DFT results

## CaF2-type platinum dialuminide
DFT (PBEsol) results
C44: 46.68 GPa
Poisson's ratio (Voigt–Reuss–Hill average): 0.364
polycrystalline longitudinal elastic wave velocity vl: 4.920 km/s
polycrystalline shear wave velocity: 2.275 km/s
Debye temperature from elastic wave velocities: 296.3 K

## trigonal magnesium antimonide
PET-OMAD-S (machine-learned potential) results
C44: 18.03 GPa
Poisson's ratio (Voigt–Reuss–Hill average): 0.313
polycrystalline longitudinal elastic wave velocity vl: 4.171 km/s
polycrystalline shear wave velocity: 2.176 km/s
Debye temperature from elastic wave velocities: 245.6 K
measured: longitudinal speed of sound 3.794 km/s (polycrystal, resonant ultrasound spectroscopy), transverse speed of sound 1.98 km/s, Debye temperature 241 K (single crystal, calorimetric, T^3 term of low-temperature heat capacity)

## rock-salt yttrium monosulfide (Fm-3m)
r2SCAN meta-GGA results
C44: 27.16 GPa
unscreened plasma energy averaged over polarisation directions: 6.887 eV
directionally averaged resistivity–mean free path product: 9.906 10⁻¹⁶ Ω m²
Poisson's ratio (Voigt–Reuss–Hill average): 0.288
polycrystalline longitudinal elastic wave velocity vl: 5.909 km/s
polycrystalline shear wave velocity: 3.223 km/s
measured: C44 30 GPa, Poisson's ratio 0.284 (single crystal, isotropic average of ultrasonic single-crystal elastic constants), longitudinal speed of sound 5794 m/s (NaCl type, polycrystal), transverse speed of sound 3.18 km/s (from the elastic constants, on a single crystal)

## cubic GeCoSi (F-43m)
DFT (PBEsol) results
C44: 60.30 GPa
Poisson's ratio (Voigt–Reuss–Hill average): 0.351
polycrystalline longitudinal elastic wave velocity vl: 5.863 km/s
polycrystalline shear wave velocity: 2.812 km/s
Debye temperature from elastic wave velocities: 395.5 K

## trigonal Al3PSb2 (P3m1)
PET-OMAD-S (machine-learned potential) results
C44: 26.16 GPa
Poisson's ratio (Voigt–Reuss–Hill average): 0.286
Vickers hardness (empirical model): 4.440 GPa
polycrystalline longitudinal elastic wave velocity vl: 5.094 km/s
polycrystalline shear wave velocity: 2.787 km/s
Debye temperature from elastic wave velocities: 312.4 K

## cubic SrTl (Pm-3m)
DFT (PBEsol) results
C44: 26.99 GPa
Poisson's ratio (Voigt–Reuss–Hill average): 0.255
polycrystalline longitudinal elastic wave velocity vl: 2.690 km/s
polycrystalline shear wave velocity: 1.542 km/s
Debye temperature from elastic wave velocities: 160.1 K

## trigonal CaAlSiH (P3m1)
DFT (PBEsol) results
C44: 41.62 GPa
Poisson's ratio (Voigt–Reuss–Hill average): 0.207
polycrystalline longitudinal elastic wave velocity vl: 6.832 km/s
polycrystalline shear wave velocity: 4.154 km/s
Debye temperature from elastic wave velocities: 534.3 K

## cubic AuAgLi2 (Fm-3m), on the lattice of AuAgZn2
DFT (PBEsol) results
C44: 37.40 GPa
Poisson's ratio (Voigt–Reuss–Hill average): 0.387

## tetragonal NiIn2 (I4/mcm)
MACE-MPA-0 (machine-learned potential) results
C44: 27.75 GPa
Poisson's ratio (Voigt–Reuss–Hill average): 0.291
polycrystalline longitudinal elastic wave velocity vl: 3.744 km/s
polycrystalline shear wave velocity: 2.032 km/s
Debye temperature from elastic wave velocities: 253.5 K

## Nb2Hf2C3 (I4/mmm)
SevenNet-0 (machine-learned potential) results
C44: 74.01 GPa
Poisson's ratio (Voigt–Reuss–Hill average): 0.315
polycrystalline longitudinal elastic wave velocity vl: 5.928 km/s
polycrystalline shear wave velocity: 3.083 km/s
Debye temperature from elastic wave velocities: 431.4 K

## cubic gallium arsenide, at 2 GPa
DFT (PBEsol) results
C44: 57.24 GPa
Poisson's ratio (Voigt–Reuss–Hill average): 0.263
polycrystalline longitudinal elastic wave velocity vl: 5.033 km/s
polycrystalline shear wave velocity: 2.853 km/s
Debye temperature from elastic wave velocities: 336.7 K
measured: GaAs (F-43m) at ambient pressure: Poisson's ratio 0.24, longitudinal speed of sound 5.24 km/s, transverse speed of sound 3.35 km/s (single crystal, 300 K, piezoelectrically active shear mode); GaAs (cubic, F-43m) at ambient pressure: C44 59 GPa (single crystal, 298 K, adiabatic); GaAs (zincblende, F-43m) at ambient pressure: Debye temperature 344 K (300 K)

## tetragonal ordered Al0.5Ga0.5P (P-4m2)
PET-OMAD-S (machine-learned potential) results
C44: 56.50 GPa
Poisson's ratio (Voigt–Reuss–Hill average): 0.271
Vickers hardness (empirical model): 6.574 GPa
polycrystalline longitudinal elastic wave velocity vl: 6.537 km/s
polycrystalline shear wave velocity: 3.663 km/s
Debye temperature from elastic wave velocities: 444.9 K